compound  symmetry  system  method  remark  volume [Å³ per atom]  measured
NiCO3  R-3c  -1% uniaxial strain along [1-100]  GGA-PBEsol  not the ground state  8.7  unstrained NiCO3 (R-3c): volume 8.98 Å³/atom (diffraction)
BaP6N12H4  Fmm2  -  r2SCAN meta-GGA  -  11.2  -
orthorhombic La2GaAl4Si  Amm2, No. 38  -  optB86b-vdW  -  21.3  -
monoclinic Ir3Sn4  C2/m, No. 12  -2.4% uniaxial strain along [100]  GGA-PBEsol  -  19.6  -